Computed values

According to HSE06 hybrid DFT, SnAl4SiTe2 [I-4] (fixed Al4SnSiSe2 cell) has a ⟨d_NN⟩ of 2.447 angstrom and an average distance from the Te site to its 4 nearest neighbors of 2.635 angstrom.

According to r2SCAN meta-GGA, CaSr4 [C2/m] has a cohesive energy of 1.84 eV per atom and a volumetric mass density of 2.41 g cm⁻³.

According to r2SCAN meta-GGA, SnMn4S8 [R-3m] has a centre of gravity of the occupied S 3p states with respect to the Fermi energy of -3.66 eV.

According to r2SCAN meta-GGA, Ga3InN4 [Cm] has an average Bader volume per In atom of 14.1 Å³, an average Bader volume per Ga atom of 9.6 Å³ and an average Bader volume per N atom of 14.0 Å³.

At the r2SCAN meta-GGA level, the (11-20) surface of wurtzite ZnO [P63mc] shows a γ_surf of 1.2 J/m2.

According to r2SCAN meta-GGA, TaYON2 [Pnma] has a calculated band gap of 1.5 eV. Experimentally, TaYON2 (alloy, Pnma) has a band gap of 2.1 eV (diffuse reflectance).

According to r2SCAN+rVV10 with HSE06 band edges, Fm-3m Pt(110) on Pm-3m Rb3AuO(110) (remark: this method failed a lab check: a barrier's change between two metals on one substrate) has an E_c − E_F at the interface of 0.293 eV and an E_F − E_v at the interface of 0.679 eV.

According to r2SCAN+rVV10, melt-quenched amorphous Si0.943C0.057:H (13 at.% H, mass density 2.339 g cm⁻³) (remark: a learned potential made the glass) has a Young's modulus of 106.842 GPa, an avg. bond length of 2.306 angstrom, a formation energy per atom (E_form) of 0.250 eV per atom and a pressure of 2.340 GPa.

At the r2SCAN meta-GGA level, YCu2Ge2 [I4/mmm] shows a percentage of the positive CTE contribution offset by negative-Grüneisen modes at 300 K (r2SCAN) of 0.00 %, a mean linear thermal expansion coefficient at 300 K within the full quasi-harmonic approximation (r2SCAN) of 14.6 ×10⁻⁶ K⁻¹ and an absolute difference between the r2SCAN mean linear thermal expansion coefficient from 300 to 1000 K and 8 × 10⁻⁶/K of 6.14 ×10⁻⁶ K⁻¹.

According to r2SCAN and HSE06, BiGdO3 [Cm] (remark: signs depend on the cell's orientation) has a piezoelectric tensor component e11 of -0.98 C m⁻², a piezoelectric tensor component e12 of 0.14 C m⁻², a piezoelectric tensor component e13 of -0.05 C m⁻², a piezoelectric tensor component e15 of 0.08 C m⁻², a piezoelectric tensor component e24 of 0.51 C m⁻² and a piezoelectric tensor component e26 of -0.45 C m⁻².

According to r2SCAN with spin–orbit coupling, free carriers (electrons) in BiGaCo2Nb2 [I-42d] (remark: The undoped crystal's own electrons and holes change the coefficient by 10 μV/K or more up to 10¹⁹ per cm³ at 900 K, and the second set's often at heavier doping and lower temperature too. Those values hang on the gap, and on giving electrons and holes the same relaxation time. HSE06 gives these bands a gap of 1.25 eV) has a maximum S²σ/τ at 300 K of 19 ×10¹⁰ W/(m K² s), a maximum S²σ/τ at 600 K of 47 ×10¹⁰ W/(m K² s) and a maximum S²σ/τ at 900 K of 66 ×10¹⁰ W/(m K² s).

At the r2SCAN with HSE06 band edges level, a substitutional nickel impurity at the gallium site in AlGa3N4 [Cm] (site 2a: 0 0 0) (remark: further charges may be stable) shows a zero-phonon transition energy for hole capture by the q = -1 defect of 2.25 eV, a Franck-Condon shift d_FC for capture of a hole by a center of charge -1 of 0.46 eV, an average phonon energy for hole capture in charge state -1 of 68 meV, a Huang–Rhys factor S (lower bound, hole capture, q = -1) of 6.7, a classical activation energy for non-radiative capture of a hole by the defect with charge -1 of 1.75 eV and a peak emission energy E_em for hole capture at charge -1 (if radiative) of 1.79 eV.

According to r2SCAN+rVV10, the P-62m TaN(11-20)/I-4 InPS4(100) interface has a minimum interfacial distance of 2.23 angstrom.

At the HSE06 with spin–orbit coupling level, AlAs0.5P0.5/ZnS on GaP0.9375Sb0.0625(110) shows a band offset VBM(AlAs0.5P0.5) − VBM(ZnS) of 1.005 eV, a calculated band gap of AlAs0.5P0.5 of 1.866 eV and a calculated band gap of ZnS of 3.140 eV.

At the r2SCAN+rVV10 level, In2Se3 [R3m] shows a volume of 27 Å3/atom. Experiment gives In2Se3 (R3m) a volume of 27.25 Å³/atom (diffraction).

At the r2SCAN meta-GGA level, Nb4TaBa2O9 [P4/mmm] shows a modulus of rigidity (G) of 117 GPa, a Young's modulus of 293 GPa, a Poisson ratio (ν) of 0.25, a volumetric mass density of 7.54 g cm⁻³, a bulk modulus of 192 GPa and an A^U of 0.22.